Experiment gives CeNiSn (Pnma, Z = 4, diffraction) a unit cell volume of 261 Å³.

Experiments find that Pd4Se (P-421c, Z = 2) has a unit cell volume of 154 Å³.

Experiments find that Zn4B6SO12 (I-43m, 46 atoms per cell, 260 K, diffraction) has a unit cell volume of 445 Å³.

Experiments find that FeS (PbO structure, P4/nmm, Z = 2) has a unit cell volume of 68 Å³.

Experiment gives H11RhC6NClO2 (P-1, 44 atoms per cell, 180 K, diffraction) a unit cell volume of 492 Å³.

Experiment gives Sr3Fe2Br2O5 (I4/mmm, Z = 2, powder XRD) a unit cell volume of 399 Å³.

Experiments find that Ni5As2 (P63cm, 42 atoms per cell, diffraction) has a unit cell volume of 505 Å³.

Experiments find that UCo (body-centered cubic, I213, Z = 8, X-ray diffraction) has a unit cell volume of 257 Å³.

Experiment gives FeH10C4N2Cl2 (C2/c, 76 atoms per cell, 173 K, diffraction) a unit cell volume of 784 Å³.

Experiments find that SnO (litharge type (B10), P4/nmm, Z = 2, 299 K) has a unit cell volume of 70 Å³.

Experiments find that V2Ga5 (P4/mbm, 14 atoms per cell, single crystal, 150 K, single-crystal X-ray diffraction) has a unit cell volume of 218 Å³.

Experiment gives HgBr2 (Cmc21, Z = 4) a unit cell volume of 393 Å³.